Calculated properties

r2SCAN+rVV10 predicts that NaSiO2(OH) (P1) has a calculated band gap of 5.3 eV. r2SCAN meta-GGA gives NaZn2GaO4 (I-42m) an energy of formation of -1.8 eV per atom. DFT (PBE) gives BaPd2 (P6/mmm) a density of 7.29 g/cm³, an energy above competing phases of 129 meV/atom, a cohesive energy of 3.58 eV/atom and a states at Fermi level of 0.19 per eV per atom. DFT-LDA gives NaGaTi2O6 (Amm2) (compare: mixture) a volume in LDA of 11.58 Å³ per atom and a formation energy in LDA of -2.852 eV per atom. r2SCAN meta-GGA gives LaPdAuSn2 (P4/nmm) a bulk modulus of 90 GPa. PBE+U gives potassium ferrite (P212121) an energy of formation of -1.8 eV per atom. As measured, KFeO2 (Pbca) has a formation enthalpy of -691 kJ/mol, or -1.79 eV/atom (298 K, thermochemical tables). r2SCAN+rVV10 gives Rb2HfSe3 (C2/m) a calculated band gap of 1.9 eV. r2SCAN meta-GGA predicts that Tl2Np2O7 (C2/m) has a density of 8.48 g/cm³ and a cohesive energy of 5.43 eV/atom. DFT (PBEsol) predicts that In4Sb3P (P-43m) has a volume of 32 Å³ per atom. r2SCAN meta-GGA predicts that Ni2ZnB (C2/m) (no spin) has a volume of 10 Å³ per atom. r2SCAN+rVV10 predicts that CsCrICl2 (Cmcm) has a volume of 32 Å³ per atom. r2SCAN meta-GGA predicts that CaMgAu (Pnma) has a net moment of 0.0 μB per atom.